r2SCAN+rVV10 run on K2TeI2Cl4 (C2/m) finished: lowest optical phonon frequency at Γ = 44 cm^-1, highest Γ-point phonon frequency including LO–TO splitting = 282 cm^-1
r2SCAN meta-GGA run on KCuF4 (P21/m) finished: maximum local magnetic moment = 1.23 μB, volume magnetization μ_0M = 0.28 T
GGA-PBE run on GaTa4Se8 (F-43m) finished: mass density = 8.18 g/cc, signed distance to the hull of all other phases (positive above) = 14 meV per atom, cohesive energy = 5.07 eV atom⁻¹, DOS at the Fermi level = 0.59 per eV per atom
SevenNet-0 (machine-learned potential) run on MgZn5O6 (P3m1), F_O (site 2 of 6), 1 in 18 finished: substitution energy E_sub = 0.23 eV
revPBE run on fcc Ir (Fm-3m) finished: DOS within ~0.4 eV of E_F = 1.015 states/eV per atom
r2SCAN meta-GGA run on KAs4O6Br (P6/mmm) finished: mass density = 3.941 g/cc, average nearest-neighbor distance = 2.065 Å, unit-cell edge length a = 5.272 Å, c-axis length = 9.009 Å, average distance from the Br site to its 24 nearest neighbors = 3.729 Å; vs measured: a = 5.26, c = 8.97 Å (diffraction)
r2SCAN meta-GGA run on LaMg2Si2H (P4/mmm) finished: volume = 18.0 Å³/atom
GGA-PBEsol run on SrIn3 (I4/mcm), compare: mixture finished: V_0 (PBEsol) = 27.10 Å³/atom, energy of formation ΔE_f (GGA-PBEsol) = -0.344 eV atom⁻¹
GGA-PBEsol run on mixed H/OH-terminated Si(111) (H:OH = 2:1) finished: grafting reaction energy = -0.154 eV per site
GGA-PBE run on LaNiZn (Pnma) finished: mass density = 7.30 g/cc, signed distance to the hull of all other phases (positive above) = 4 meV per atom, cohesive energy = 3.75 eV atom⁻¹, DOS at the Fermi level = 0.75 per eV per atom
r2SCAN+rVV10 run on Tl2HgBr4 (P21) (remark: without LO-TO splitting) finished: ω_max(Γ) = 169 cm^-1
r2SCAN meta-GGA run on MgTi2Sn (Fm-3m) finished: mass density = 5.37 g/cc, signed distance to the hull of all other phases (positive above) = 249 meV per atom, cohesive energy = 3.63 eV atom⁻¹, DOS at the Fermi level = 1.12 per eV per atom